DFT results

| formula | space group | system | theory | result | experiment |
|---|---|---|---|---|---|
| CdP2 | Pna21 | S on P's site, site 4a at 0.01 0.73 0.15 | r2SCAN with HSE06 band edges | emission linewidth at 300 K for hole capture by the 0 charge state 0.39 eV | - |
| Cr3Si-type V3Ge | - | +1.2% [110] uniaxial strain | HISS | mean density of states in a window of roughly ±0.2 eV centred on EF 0.750 states/eV per atom; energy difference ΔE with respect to the unstrained lattice 0.707 meV atom⁻¹; longitudinal stress in uniaxial tension (+) or compression (−) 1.801 GPa | - |
| ZrPdZn | P-62m | - | r2SCAN | interband imaginary permittivity ε″ at 3 eV 12; interband imaginary permittivity ε″ at 5 eV 8.8 | - |
| TiPt2Cu | P4/mmm | (110) surface, 4.6 Å film | EAM (force field) | specific surface energy 1.82 J m-2 | - |
| BaNiPdSb2 | I-4m2 | - | r2SCAN | principal EFG component Vzz at the Sb site 21.4 ×10²¹ V/m²; η of the EFG at Sb 0.15; Sb quadrupolar coupling constant CQ (absolute value) 281 MHz; highest zero-field quadrupole resonance frequency of the Sb nuclei 84.1 MHz | - |
| Ca5Pd4Zn | P4/mmm | - | r2SCAN | interband imaginary permittivity ε″ at 0.5 eV 33; interband imaginary permittivity ε″ at 0.75 eV 56; interband imaginary permittivity ε″ at 1 eV 62; interband imaginary permittivity ε″ at 1.25 eV 34; interband imaginary permittivity ε″ at 1.5 eV 15; interband imaginary permittivity ε″ at 2 eV 6.4 | - |
| eta-TiNi3 | P63/mmc | - | PET-OMat-S (machine-learned potential) | ΔEf -0.48 eV/atom | formation enthalpy = -168.8 kJ/mol (298 K, direct synthesis calorimetry) |
| V4Mo3Sn | P4/mmm | - | r2SCAN | σ_abs/V for a small spherical nanoparticle in water at λ = 400–700 nm 9.3 μm²/μm³; σ_abs/V for a small spherical nanoparticle in water at λ = 700–1350 nm 3.0 μm²/μm³ | - |